* glassy As28Sb36Se36: r2SCAN+rVV10 (remark: a learned potential made the glass) vibrational entropy at 300 K 5.24 k_B per atom, ZPE 23.0 meV/atom
* LuPt2Si [Pnma, No. 62]: DFT (r2SCAN) E_hull 0.0 meV/atom, atomisation energy per atom 6.33 eV per atom, total DOS at the Fermi energy 0.34 per eV per atom, unrenormalized Sommerfeld coefficient γ0 3.20 mJ/(mol K²), crystallographic density Dx 14.63 g cm⁻³, formation energy per atom including spin-orbit coupling -1.216 eV per atom
* TiCoB [Cmcm, No. 63]: PBEsol, quasi-harmonic to first order, at constant pressure, with the electrons' part, if any Cp at 300 K (PBEsol) 59.4 J/(mol K)
* Nb2HgCl6 [C2/m, No. 12]: PBEsol+DMFT γ 6.210 mJ/(mol K²)
* HfCo6Zn5, (010) film, about 12 Å thick ({110} on the underlying cubic axes), with Li for the outermost Zn: PBEsol+DMFT γ 117.90 mJ/(mol K²)
* Mg8SnBi2 [C2/m, No. 12]: DFT (r2SCAN) E_hull 113 meV/atom, atomisation energy per atom 2.06 eV per atom, total DOS at the Fermi energy 0.38 per eV per atom, unrenormalized Sommerfeld coefficient γ0 9.8 mJ/(mol K²), crystallographic density Dx 4.58 g cm⁻³, formation energy per atom including spin-orbit coupling -0.093 eV per atom
* ScAu2Al [Fm-3m]: DFT (r2SCAN) E_hull 30 meV/atom, atomisation energy per atom 4.35 eV per atom, total DOS at the Fermi energy 0.44 per eV per atom, unrenormalized Sommerfeld coefficient γ0 4.16 mJ/(mol K²), crystallographic density Dx 11.01 g cm⁻³, formation energy per atom including spin-orbit coupling -0.755 eV per atom; vs experimental value: Sommerfeld coefficient = 10 mJ/(mol K²) (roughly, below about 0.9 K, from the heat capacity, on a polycrystal)
* rock-salt MnN [Fm-3m, No. 225]: DFT (r2SCAN) volume V at T = 300 K 9.30 Å³ per atom, mass density at 300 K 6.15 g cm⁻³, bulk modulus K0 in the static approximation 202 GPa, bulk modulus B at 0 K 196 GPa, bulk modulus B at 300 K 193 GPa, isobaric heat capacity at 300 K 41.6 J/(mol K); vs experimental value: MnN (I4/mmm): bulk modulus = 173 GPa (powder, X-ray diffraction in a diamond anvil cell)
* Ba2AlH7 [C2/c, No. 15]: DFT (r2SCAN) isochoric molar heat capacity at 50 K 34 J/(mol K), isochoric molar heat capacity at 100 K 57 J/(mol K), isochoric molar heat capacity at 200 K 87 J/(mol K), isochoric molar heat capacity at 298 K 119 J/(mol K), isochoric molar heat capacity at 600 K 189 J/(mol K), isochoric molar heat capacity at 1000 K 223 J/(mol K)
* Pd4SnGe [Pnma, No. 62]: DFT (r2SCAN) E_hull 11 meV/atom, atomisation energy per atom 4.45 eV per atom, total DOS at the Fermi energy 0.20 per eV per atom, unrenormalized Sommerfeld coefficient γ0 2.76 mJ/(mol K²), crystallographic density Dx 10.59 g cm⁻³, formation energy per atom including spin-orbit coupling -0.523 eV per atom
* W5Ru3 [Cmmm, No. 65]: PBEsol+DMFT γ 10.888 mJ/(mol K²)
* Tl2SbCl6 [Fm-3m, No. 225]: r2SCAN+rVV10 E_hull 13 meV/atom, atomisation energy per atom 2.83 eV per atom, total DOS at the Fermi energy 0.40 per eV per atom, unrenormalized Sommerfeld coefficient γ0 8.55 mJ/(mol K²), crystallographic density Dx 5.06 g cm⁻³, formation energy per atom including spin-orbit coupling -1.076 eV per atom